According to DFT (r2SCAN), MnIn4SnS8 (R3m, #160) (for T = 600 K) has a frequency ω at which the normalized cumulative κL reaches 50% of 32 cm^-1 and a frequency ω at which the normalized cumulative κL reaches 90% of 98 cm^-1.
At the DFT (r2SCAN) level, Zr5Ge3 (P63/mcm) (at 300 K) (remark: metallic, and in good metals electrons carry most of the heat; the lattice part leaves out scattering by electrons, so may be too high) shows a carrier thermal conductivity at 300 K according to the Wiedemann–Franz law of 17 W/mK, a phonon thermal conductivity of 12 W/mK, a lattice thermal conductivity κ_pure of isotopically pure material of 13 W/mK, a κ_lat (grain size 100 nm) of 7.5 W/mK, a lattice thermal diffusivity αL of 6.1 mm²/s, a CV/V of 1.96 MJ/(m³ K) and an anharmonic phonon line width in % of frequency (heat-capacity-weighted average) of 0.30.
According to DFT (r2SCAN), SrScAu2Ga2 (P-3m1, #164) has a strontium 4d density of states at the Fermi energy per eV per strontium atom of 0.41, a scandium 3d density of states at the Fermi energy per eV per scandium atom of 0.70, a gold 5d density of states at the Fermi energy per eV per gold atom of 0.094, a gallium 4s density of states at the Fermi energy per eV per gallium atom of 0.013 and a gallium 4p density of states at the Fermi energy per eV per gallium atom of 0.52.
At the r²SCAN+rVV10 level, Ti2NbSe6 (C2/m, #12) shows a Nb quadrupolar coupling magnitude of 49.4 MHz and a highest Nb NQR frequency of 8.20 MHz.
At the r²SCAN+rVV10 level, SiC:H glass (50 at.% Si, 12 at.% C and 38 at.% H, 1.749 g/cm3) (remark: a learned potential made the glass) shows a Young's modulus (Y) of 52.724 GPa, an average number of nearest neighbors per atom of 3.959, an average nearest-neighbor bond length of 2.298 angstrom, a formation energy per atom (E_form) of 0.112 eV atom⁻¹ and a pressure (−Tr(σ)/3) of -0.891 GPa.
According to r²SCAN+U, Ti2VO5 (Cmcm) has a crystal density of 4.06 g/cc, an energy relative to the most stable decomposition products of 32 meV per atom and a DOS at EF of 0.21 per eV per atom.
At the DFT-PBEsol level, CsZnInBr5Cl (P1, #1) (remark: doubtful) shows a hole conductivity effective mass (directional harmonic mean) of 1.826 m0.
According to GFN1-xTB (tight binding), ordered InP0.4As0.6 (I-4m2, #119) has a lowest zone-center optical phonon frequency (negative if imaginary) of 12.94 cm^-1.
At the r²SCAN+rVV10 level, PuBr3-type neodymium tribromide (remark: without LO-TO splitting) shows a highest-frequency Γ mode without LO–TO splitting of 172 cm^-1.
At the DFT (r2SCAN) level, Zr6RhAu (Pm-3, #200) shows a plasma frequency of 3.72 eV, a root-mean-square Fermi velocity of 2.88 ×10⁵ m/s and an interconnect figure of merit ρλ of 11.3 ×10⁻¹⁶ Ω m².
At the r²SCAN+rVV10 level, Ba6N3ClF2 (P-3m1, #164) shows an atomic volume of 24.0 A^3/atom.
According to r²SCAN+rVV10, Ag2NpBr5 (P1, #1) has an electron m* at 2° relative to the a axis of 5.6 m0.
At the DFT (r2SCAN) level, the (100) surface of Mo2MnB2 (P4/mbm) (ending in half a plane of Mn over B) shows an E_surf of 3.17 J/m2.
At the DFT (LDA) level, B20 PtAl (P213, #198) shows a theoretical band gap of 0.00 eV. Experiment gives it a band gap of 0 eV (a metal, no gap).
According to PET-OMat-S (machine-learned potential), GaB (R3m) (remark: doubtful: it relaxed to a cell whose proportions differ from the given one's by over 8%) has an atomic volume of 12.9 A^3/atom.
According to DFT (r2SCAN), Ta5C4N (I4/m, #87) (partner: Cu(111)) has a r2SCAN work of adhesion to Cu(111) of 1.82 J/m2, a r2SCAN wetting ratio with Cu(111) of 0.58 and an interface energy γ_int with the (111) face of copper from r²SCAN of 1.39 J/m2.